Computed values

Within r²SCAN+SOC, trigonal YbZn2As2 (P-3m1) (remark: doubtful: it includes the strain energy of another functional's geometry) is found to have a ΔH_f of -0.79 eV atom⁻¹.

cubic Ca6AlFeO2 (Fm-3m) was studied in LDA (remark: doubtful), where its net magnetization equals 0.19 μB/atom.

Within r²SCAN, ordered inverse spinel magnesium indium oxide (P4122) is found to have a shear modulus G of 58.3 GPa, a Young's modulus of 155 GPa, a Poisson ratio (ν) of 0.33, a crystallographic density D_x of 6.03 g/cm^3, a bulk modulus of 155 GPa and an A^U of 0.93.

orthorhombic sodium tetrahydrogallate (NaGaH4) (Cmcm) was studied in r²SCAN, where its upper limit of the phonon spectrum equals 1924 cm^-1, its ω_LO,max at Γ equals 1922 cm^-1, its phonon band center equals 718 cm^-1, its Debye temperature from the mean phonon frequency equals 1377 K, its widest gap in the phonon density of states equals 896 cm^-1 and its zero-point energy (ZPE) equals 133.5 meV atom⁻¹.

Within r²SCAN+rVV10 with HSE06 band edges, the Ag_Cd defect in hexagonal cadmium(II) sulfide (CdS) (P63mc) (Wyckoff 2b, x = 1/3, y = 2/3, z = 0.25, at the chemical potential limit most favourable to the defect) (remark: further charges may be stable) is found to have a formation energy E_f of the defect with charge 0 for a Fermi level at the top of the valence band of 0.82 eV and a formation energy E_f of the defect with charge -1 for a Fermi level at the top of the valence band of 1.79 eV.

Within GGA-PBEsol, tetragonal scandium niobate (ScNbO4) (P-4m2) (in the unit cell of YNbO4) (remark: doubtful) is found to have an effective mass of electrons of 0.61 mₑ.

Within GGA-PBEsol, TiMn2 Laves phase is found to have an Allen–Dynes logarithmic average frequency of 22.3 meV, a London penetration depth λ_L in the clean limit of 81 nm, a ξ_clean of 11 nm, a superconducting gap variation over the Fermi surface of 28 % and an electron–phonon coupling constant times mean square phonon energy of 538 meV².

KSrNbVO6 (Fddd) (double counting: following, bands: r2scan, kelvin: 600) was studied in r²SCAN+DMFT at 600 K, where its percentage of magnetic-ion-derived states at the poorer edge of the DMFT gap E_g, reported as 0 if E_g is zero or set by a wide band equals 0.00 %.

B2 cobalt aluminide (Pm-3m) was studied in r²SCAN, where its ΔH_f equals -0.54 eV atom⁻¹. Experiment gives CoAl (Pm-3m) a formation enthalpy of -108.4 kJ/mol, or -0.5616 eV/atom (B2).

Within r²SCAN, tetragonal ordered CaNi2As1.5P0.5 (P-4m2) is found to have an energy width ΔE of the hyperbolic window of 0.00 eV and an avg. Im ε_inter for λ from 800 to 2500 nm of 33.

hexagonal Y6PtTe2 (P-62m) was studied in r²SCAN+rVV10, where its density of states at the Fermi level equals 0.80 per eV per atom.

V2MnPd8 (C2/m) was studied in r²SCAN, where its density of states at the Fermi level equals 0.62 per eV per atom.

Within r²SCAN, NaCl-type scandium monosulfide is found to have a crystallographic density D_x of 3.62 g/cm^3, a crystal binding energy relative to isolated atoms of 5.60 eV atom⁻¹ and a DOS at E_F of 0.512 per eV per atom. Experiment gives it a density of 3.59 g/cm³ (pycnometry).

a-Te0.54Ge0.34Sb0.12 was studied in r²SCAN+rVV10 (remark: a learned potential made the glass), where its vibrational specific heat (harmonic, T = 500 K) equals 0.228 J/(g K) and its vibrational specific heat (harmonic, T = 600 K) equals 0.229 J/(g K).

Within r²SCAN, trigonal ZrNb3Ga2C2 (P3m1) is found to have a zz component of the Zr electric-field-gradient tensor in its principal axis system of 3.99 ×10²¹ V/m², an EFG asymmetry (Zr) of 0.00, an absolute value of the nuclear quadrupole coupling constant of zirconium of 17.0 MHz and a highest zero-field quadrupole resonance frequency of the Zr nuclei of 5.09 MHz.

Y2AgO2 (I4/mmm) was studied in r²SCAN, where its average QTAIM atomic volume of Ag equals 35.0 Å^3, its average QTAIM atomic volume of Y equals 14.5 Å^3 and its average QTAIM atomic volume of O equals 13.5 Å^3.

amorphous Al75P25 oxide was studied in r²SCAN+rVV10 (remark: a learned potential made the glass; this method failed its lab check; its conductivities tend to be low), where its k_AF (T = 100 K) equals 0.474 W/(m·K), its k_AF (T = 150 K) equals 0.709 W/(m·K), its k_AF (T = 200 K) equals 0.887 W/(m·K), its k_AF (T = 250 K) equals 1.02 W/(m·K), its k_AF (T = 400 K) equals 1.24 W/(m·K) and its k_AF (T = 500 K) equals 1.32 W/(m·K).

Within r²SCAN-L, tetragonal TiAu2Sn (P4/mmm) is found to have a volume of 18.6 Å3/atom.

Within r²SCAN+rVV10, orthorhombic ordered ZnI1.5Br0.5 (Pmm2) is found to have a mean net atomic charge of Zn from Bader analysis of 0.87 e, a mean net atomic charge of I from Bader analysis of -0.40 e and a mean net atomic charge of Br from Bader analysis of -0.53 e.

orthorhombic BaCaMgAsP (Cmc21) was studied in r²SCAN+rVV10, where its m_h* (∥ c) equals 0.23 mₑ, its hole effective mass along a equals 1.1 mₑ and its hole effective mass along the b axis equals 1.4 mₑ.

Within r²SCAN, orthorhombic Zr3O (Imma) is found to have a volume of 18.0 Å3/atom. Experimentally, Zr3O (R-3c) has a volume of 17.83 Å³/atom (diffraction).

Within r²SCAN with HSE06 band edges, the Mn_Ga defect in triclinic Lu5GaS9 (P-1) (growth conditions giving the lowest defect formation energy) is found to have a formation energy E_f of the defect with charge -1 for a Fermi level at the top of the valence band of 1.91 eV.

orthorhombic Mn2Pd5Pt (Pbam) was studied in r²SCAN, where its magnetisation μ_0M equals 0.96 T and its spin polarization at E_F equals -27 %.

Within HSE06 + spin-orbit coupling, hole carriers in rhombohedral PbSnTe2 (R3m) is found to have a maximum S²σ/τ at 300 K for abs(S) ≥ 100 μV/K of 8.0 ×10¹⁰ W/(m K² s).